Calculated properties

At the r2SCAN meta-GGA level, monoclinic Co1 Cr4 S8 V1 (P2/m) shows a maximum magnetic moment on an individual atom of 2.64 Bohr magnetons, a saturation magnetic polarisation Js of 0.00 T and an energy by which FM order is favored over the best competing order of -71 meV per magnetic atom.
According to r2SCAN meta-GGA, trigonal Ba7 Rh13 (P-3m1) has a maximum magnetic moment on an individual atom of 0.39 Bohr magnetons, a saturation magnetic polarisation Js of 0.00 T, an absolute spin polarisation at the Fermi level of 0.0 % and an energy by which FM order is favored over the best competing order of -4 meV per magnetic atom.
According to r²SCAN+U, monoclinic Ca1 Co1 O6 Si2 (C2/c) has a maximum magnetic moment on an individual atom of 2.63 Bohr magnetons, a saturation magnetic polarisation Js of 0.00 T and an energy by which FM order is favored over the best competing order of -2 meV per magnetic atom. As measured, Ca1 Co1 O6 Si2 (C2/c) has an ordered moment of 3.3 μB (for Co, give or take 0.15, by neutron diffraction, on a powder).
At the r2SCAN meta-GGA level, cubic Co1 V1 (Pm-3m) shows a maximum magnetic moment on an individual atom of 1.56 Bohr magnetons, a saturation magnetic polarisation Js of 0.95 T, an absolute spin polarisation at the Fermi level of 63 % and an energy by which FM order is favored over the best competing order of 77 meV per magnetic atom.
According to r2SCAN meta-GGA, tetragonal Co1 Hf2 N2 (I4/mmm) has a maximum magnetic moment on an individual atom of 1.02 Bohr magnetons, a saturation magnetic polarisation Js of 0.16 T, an absolute spin polarisation at the Fermi level of 80 % and an energy by which FM order is favored over the best competing order of 19 meV per magnetic atom.
At the r²SCAN+U level, Na3Fe6O10 (Pna21) shows a maximum magnetic moment on an individual atom of 3.73 Bohr magnetons.
According to r²SCAN+rVV10, CsTc3Te3 (Immm) (remark: the magnetic order is undecided) has a maximum magnetic moment on an individual atom of 1.03 Bohr magnetons, a saturation magnetic polarisation Js of 0.00 T, an absolute spin polarisation at the Fermi level of 0.0 % and an energy by which FM order is favored over the best competing order of -1 meV per magnetic atom.
According to r2SCAN meta-GGA, tetragonal As6 Mn4 Rh2 Sr3 (I4/mmm) has a maximum magnetic moment on an individual atom of 3.88 Bohr magnetons, a saturation magnetic polarisation Js of 0.00 T, an absolute spin polarisation at the Fermi level of 0.0 % and an energy by which FM order is favored over the best competing order of -422 meV per magnetic atom.
At the r²SCAN+U level, tetragonal Co1 F1 I4 Lu1 (P-42c) (remark: the magnetic order is undecided) shows a maximum magnetic moment on an individual atom of 2.62 Bohr magnetons, a saturation magnetic polarisation Js of 0.00 T and an energy by which FM order is favored over the best competing order of 0.0 meV per magnetic atom.
According to HSE06 hybrid DFT, triclinic F5 Mn2 O1 (P1) has a maximum magnetic moment on an individual atom of 3.14 Bohr magnetons, a saturation magnetic polarisation Js of 0.00 T and an energy by which FM order is favored over the best competing order of -5 meV per magnetic atom.
According to r²SCAN+rVV10, cubic manganese telluride (MnTe) (F-43m) has a maximum magnetic moment on an individual atom of 4.34 Bohr magnetons, a saturation magnetic polarisation Js of 0.00 T and an energy by which FM order is favored over the best competing order of -110 meV per magnetic atom. In experiments on MnTe (NiAs type, P63/mmc), the ordered moment is 5 μB (for Mn).
At the DFT-LDA level, Lu3FeIr5 (Imma) shows a maximum magnetic moment on an individual atom of 1.94 Bohr magnetons, a saturation magnetic polarisation Js of 0.00 T, an absolute spin polarisation at the Fermi level of 0.0 % and an energy by which FM order is favored over the best competing order of -32 meV per magnetic atom.
At the r2SCAN meta-GGA level, orthorhombic Mn1 Na1 Te2 (I2₁2₁2₁) shows a maximum magnetic moment on an individual atom of 4.03 Bohr magnetons, a saturation magnetic polarisation Js of 0.00 T and an energy by which FM order is favored over the best competing order of -1.7 meV per magnetic atom.
According to r²SCAN+rVV10, KMnHO (Cmce) has a maximum magnetic moment on an individual atom of 3.33 Bohr magnetons, a saturation magnetic polarisation Js of 0.00 T and an energy by which FM order is favored over the best competing order of -270 meV per magnetic atom.
According to r²SCAN+U, Li2Fe3Te2O12 (P1) (remark: the magnetic order is undecided) has a maximum magnetic moment on an individual atom of 3.98 Bohr magnetons and a saturation magnetic polarisation Js of 0.23 T.
According to GGA-PBE, tetragonal sodium gadolinium fluoride (NaGdF₄) (I4₁/a) has a maximum magnetic moment on an individual atom of 6.83 Bohr magnetons, a saturation magnetic polarisation Js of 0.94 T and an energy by which FM order is favored over the best competing order of 0.0 meV per magnetic atom.
According to r²SCAN+rVV10, monoclinic F4 K1 Tc1 (P2₁/c) has a maximum magnetic moment on an individual atom of 2.24 Bohr magnetons, a saturation magnetic polarisation Js of 0.00 T and an energy by which FM order is favored over the best competing order of -27 meV per magnetic atom.
According to r²SCAN+rVV10, tetragonal Br6 K2 Mn1 (I4/m) has a maximum magnetic moment on an individual atom of 3.17 Bohr magnetons, a saturation magnetic polarisation Js of 0.00 T and an energy by which FM order is favored over the best competing order of -3 meV per magnetic atom.
According to r²SCAN+U, monoclinic Co4 F10 Mg1 (C2) has a maximum magnetic moment on an individual atom of 2.65 Bohr magnetons, a saturation magnetic polarisation Js of 0.41 T and an energy by which FM order is favored over the best competing order of -10 meV per magnetic atom.
At the r2SCAN meta-GGA level, hexagonal Co3 Re2 Ta2 (P6/mmm) shows a maximum magnetic moment on an individual atom of 1.71 Bohr magnetons, a saturation magnetic polarisation Js of 0.00 T, an absolute spin polarisation at the Fermi level of 0.0 % and an energy by which FM order is favored over the best competing order of -23 meV per magnetic atom.
At the r²SCAN+U level, rhombohedral Co1 O6 W1 Zn2 (R3) shows a maximum magnetic moment on an individual atom of 2.60 Bohr magnetons, a saturation magnetic polarisation Js of 0.00 T and an energy by which FM order is favored over the best competing order of -4 meV per magnetic atom.
According to r2SCAN meta-GGA, Rh5B (Cmcm) has a maximum magnetic moment on an individual atom of 0.11 Bohr magnetons, a saturation magnetic polarisation Js of 0.07 T, an absolute spin polarisation at the Fermi level of 6 % and an energy by which FM order is favored over the best competing order of 0.0 meV per magnetic atom.
At the r2SCAN meta-GGA level, hexagonal Co4 Pt1 (P6₃/mmc) shows a maximum magnetic moment on an individual atom of 2.03 Bohr magnetons, a saturation magnetic polarisation Js of 1.52 T, an absolute spin polarisation at the Fermi level of 52 % and an energy by which FM order is favored over the best competing order of 43 meV per magnetic atom.
At the r²SCAN+U level, rhombohedral F6 Mn1 Pb1 (R-3m) shows a maximum magnetic moment on an individual atom of 2.49 Bohr magnetons, a saturation magnetic polarisation Js of 0.00 T and an energy by which FM order is favored over the best competing order of -1 meV per magnetic atom.